DFT results

MgLi8 (I4/mmm)
functional: DFT-r2SCAN
calculated electronic band gap: 0.0 eV

VNi₁₄Ga (P4/mmm), palladium-on-nickel substitution (Pd_Ni) (site 1 of 5), 1 out of 28
functional: DFT-r2SCAN
remark: doubtful
substitution energy E_sub: 0.4 eV

Zr₅Te₄ (I4/m), neutral zirconium monovacancy (V_Zr), Wyckoff position 8h (0.31, 0.37, 0), in the Zr-rich limit
functional: DFT-r2SCAN
defect formation enthalpy ΔHf: 1.6 eV

CrB-type scandium monosilicide, wavelength: 190, thickness: 10
functional: DFT-r2SCAN
b* color value (+ yellow, − blue): -4
CIELAB chroma C*ab: 4
planar-surface αs: 50 %
light transmittance τv of a layer of thickness 10 nm under daylight illumination: 32 %
width of the photon-energy range with indefinite permittivity: 0.42 eV
190 nm reflectivity contrast between light polarizations: 4 points

Y₂Zn₂TaN₅ (R-3m)
functional: DFT-r2SCAN
enthalpy of formation: -0.9 eV atom⁻¹

Zr₂VAl₃ (P6₃/mmc), elements: metals
functional: DFT-r2SCAN
E_form of the lowest-energy stoichiometric antisite pair: 0.70 eV

low-temperature monoclinic BaBiO3 (P21/c), +2% biaxial strain in the (001) plane
functional: DFT-r2SCAN
V/N: 17 Å³ per atom
measured: unstrained BaBiO3 (P21/c): volume 16.36 Å³/atom (diffraction)

Ti₂Bi (I4/mmm)
functional: DFT-r2SCAN
F_vib(50 K): 28 meV per atom
F_vib(100 K): 23 meV per atom
F_vib(298 K): -30 meV per atom
F_vib(600 K): -171 meV per atom
F_vib(1000 K): -418 meV per atom

Mn5Si3-type Ti₅Si₃(0001) deposited on hexagonal Tc(0001)
functional: r2SCAN+rVV10
work of separation W_sep: 4.85 J/m²
shortest interatomic distance across the interface: 2.50 Å
work function of the film minus that of the substrate: -0.342 eV

orthorhombic zinc silicon nitride
functional: DFT-r2SCAN
orientation-averaged linear expansion coefficient α(300 K): 4.2 ×10⁻⁶ K⁻¹
mean αL (300–1000 K): 5.8 ×10⁻⁶ K⁻¹
full-QHA average linear expansion coefficient α at 300 K: 4.3 ×10⁻⁶ K⁻¹
Gruneisen constant at 300 K: 1.04
thermal pressure coefficient at 300 K: 2.7 MPa/K
ZPE-induced relative change in equilibrium volume: 0.76 % of volume

Y₂ScInN₄ (P4mm), (001) biaxial strain, ε = -2%
functional: DFT-HSE06
calculated electronic band gap: 1.4 eV

β-Si3N4 (P63/m), Ge on Si's site next to Ti on Si's site
functional: DFT-HSE06
remark: Ge_Si–Ti_Si(-3) has rearranged away from the named sites; some electrons of Ge_Si–Ti_Si(-3) may be the host's own
(1−/3−) level relative to the valence band maximum: 5.02 eV
(1−/3−) level's depth below the conduction band minimum: 0.76 eV

PbFeO(BO₃) (Pnma)
functional: r2SCAN+U
shear modulus of elasticity: 37.1 GPa
tensile modulus: 95.0 GPa
Poisson's ratio σ: 0.28
mass per unit volume: 6.31 g/cm^3
bulk modulus (K): 59.6 GPa
universal anisotropy: 5.0

Cs2SrSn2S4 (C2/m), (110) surface, 7.9 Å film
functional: HISS+SOC
remark: doubtful: it includes the strain energy of another functional's geometry
surface energy γ: 0.1 J/m²

ScZnSi (P6₃/mmc)
functional: DFT-r2SCAN
mean Sc Bader volume: 11.4 Å³
mean Zn Bader volume: 16.1 Å³
mean Si Bader volume: 22.0 Å³

(100)-oriented alpha-tellurium dioxide surface, 7.3 Å thick
functional: DFT-PBEsol
surface electron affinity χ: 2.9 eV

SrCa5O6 (C2/m), -0.5% biaxial strain in the (001) plane
functional: DFT-HSE06
calculated electronic band gap: 5.2 eV

ZrF4 (P21/c), (110) surface, ending in half a plane of F over F, half a plane of F and F
functional: DFT-r2SCAN
E − E_VBM of occupied surface states: 0.57 eV
half the trace of the surface stress tensor (tensile positive): 0.0 N/m

Ba₂H₂BrCl (P4mm)
functional: r2SCAN + spin-orbit coupling
spin splitting ΔEVB: 7 meV
spin-splitting parameter α of the valence band: 0.06 eV Å
magnitude of the conduction-band spin splitting: 0.00 meV

YBrClI (P-1), under uniaxial strain of -0.5% in the [010] direction
functional: r2SCAN+D3(BJ)
unit-cell parameter a: 7.896 Å
cell length b: 7.916 Å
lattice parameter c: 7.982 Å
mass per unit volume: 4.513 g/cm^3
⟨dNN⟩: 2.849 Å
distance from chlorine to the closest atom in its first coordination shell: 2.700 Å

Nb₀.₈La₀.₂O₂.₃/GaN interface
functional: r2SCAN with hybrid band edges
remark: a learned potential made the glass; this method failed a lab check: barrier for electrons
ΔEc (insulator relative to the semiconductor): 1.06 eV

(SnO₂)₀.₅₃₄(ZnO)₀.₃₀₄(ZrO₂)₀.₁₁₅(In₂O₃)₀.₀₄₇ glass
functional: r2SCAN+rVV10
remark: a learned potential made the glass
average Born dynamical charge of indium: 3.33 e
average Born dynamical charge of oxygen: -2.15 e
average Born dynamical charge of tin: 4.07 e
average Born dynamical charge of zinc: 2.23 e
average Born dynamical charge of zirconium: 5.13 e

MgPb₃SnSe₅ (R3m)
functional: MACE-MPA-0 (machine-learned potential)
V/N: 28 Å³ per atom

Ag₇As (Fm-3m)
functional: DFT-r2SCAN
Ag 4d projected DOS at the Fermi level (states/eV per Ag atom): 0.037
As 4s projected DOS at the Fermi level (states/eV per As atom): 0.051
As 4p projected DOS at the Fermi level (states/eV per As atom): 0.48